Y2CoGe4 (Amm2) by r2SCAN -> ΔE_f -0.65 eV atom⁻¹
K3Mn2O8(0001) (R-3m), outermost layer K, subsurface 3 O by r2SCAN -> workfunction 3.76 eV
HfTaB2C (R3m) by r2SCAN -> density ρ 12.55 g/cm3, ΔE vs. competing phases 56 meV per atom, energy of cohesion 7.73 eV atom⁻¹, total density of states (TDOS) at E_F 0.33 per eV per atom
PuIn (P4/mmm) by r2SCAN -> ΔE_f -0.43 eV atom⁻¹
Y3Rh4Zn (R-3m) by r2SCAN -> average net Bader charge per Y atom 1.61 e, average net Bader charge per Rh atom -1.25 e, average net Bader charge per Zn atom 0.15 e
In3Al2N4Sb (Imm2) by r2SCAN -> lowest zone-centre optic mode frequency (negative when imaginary) 38.25 1/cm
HgZn3Se4 (Pmn21) by r2SCAN+rVV10 -> bulk modulus B_0 64 GPa
GaS (Pnnm), +2% strain along the [100] axis, no transverse cell relaxation by PBEsol -> low-frequency dielectric constant 11.3; vs observed: unstrained GaS (P63/mmc): static permittivity 8.63 (average over crystal directions)
Ag3MgF6 (P2_1/c) by r2SCAN -> electron density-of-states effective mass 13 m_0, N_C (300 K) 1.2e+21 cm⁻³, energy distance to the next-lowest conduction band with the same spin orientation 0.00 eV, energy separation to the opposite-spin conduction band minimum 1.92 eV, valence-band hole effective mass 15 m_0, density of states effective mass of holes 12 m_0
Mg2YAs2 (P-3m1) by SOGGA -> DOS near E_F (about ±0.2 eV) 0.331 states/eV per atom
amorphous HfO2/Sc3Ca interface by r2SCAN with HSE06 band edges (remark: a learned potential made the glass; doubtful) -> E_F − E_v at the interface 4.54 eV
SrPt4As6 (C2/c) by r2SCAN + spin-orbit coupling (remark: The undoped crystal's own electrons and holes change the coefficient by 10 μV/K or more up to 10¹⁹ per cm³ at 600 K and up to 10²⁰ at 900 K, and the second set's often at heavier doping and lower temperature too. Those values, of which some even have their sign reversed, hang on the gap, and on giving electrons and holes the same relaxation time. r2SCAN usually makes a gap too narrow. HSE06 gives these bands a gap of 0.49 eV) -> electrical conductivity per relaxation time σ/τ of the undoped material in its most conductive direction at 300 K 0.0059 ×10¹⁸ per Ω m s, electrical conductivity per relaxation time σ/τ of the undoped material in its most conductive direction at 600 K 0.40 ×10¹⁸ per Ω m s, electrical conductivity per relaxation time σ/τ of the undoped material in its most conductive direction at 900 K 2.1 ×10¹⁸ per Ω m s, undoped σ/τ along the second-best conducting axis at 300 K 0.0046 ×10¹⁸ per Ω m s, undoped σ/τ along the second-best conducting axis at 600 K 0.33 ×10¹⁸ per Ω m s, undoped σ/τ along the second-best conducting axis at 900 K 1.7 ×10¹⁸ per Ω m s
ZnPt2O6 (P-31m) by r2SCAN -> average atomic basin volume of zinc from Bader analysis 9.1 Å³, average atomic basin volume of platinum from Bader analysis 11.8 Å³, average atomic basin volume of oxygen from Bader analysis 11.0 Å³
Bi2Ge2Te5 (R3m), mobile holes (h⁺) by HSE06 + spin-orbit coupling -> thermopower at 600 K for a doping level of 1e+19 cm⁻³ 14 uV/K, thermopower at 600 K for a doping level of 1e+20 cm⁻³ 41 uV/K, thermopower at 600 K for a doping level of 1e+21 cm⁻³ 24 uV/K
TiMoAgAl (Pmmm) by SevenNet-0 (machine-learned potential) (remark: doubtful: it relaxed to a cell whose proportions differ from the given one's by over 8%; without LO-TO splitting) -> maximum zone-center phonon frequency (no LO-TO splitting) 285 1/cm
Mg30CrTiO32 (P4/mmm) by r2SCAN+U -> cell volume per atom 9.4 Å³/atom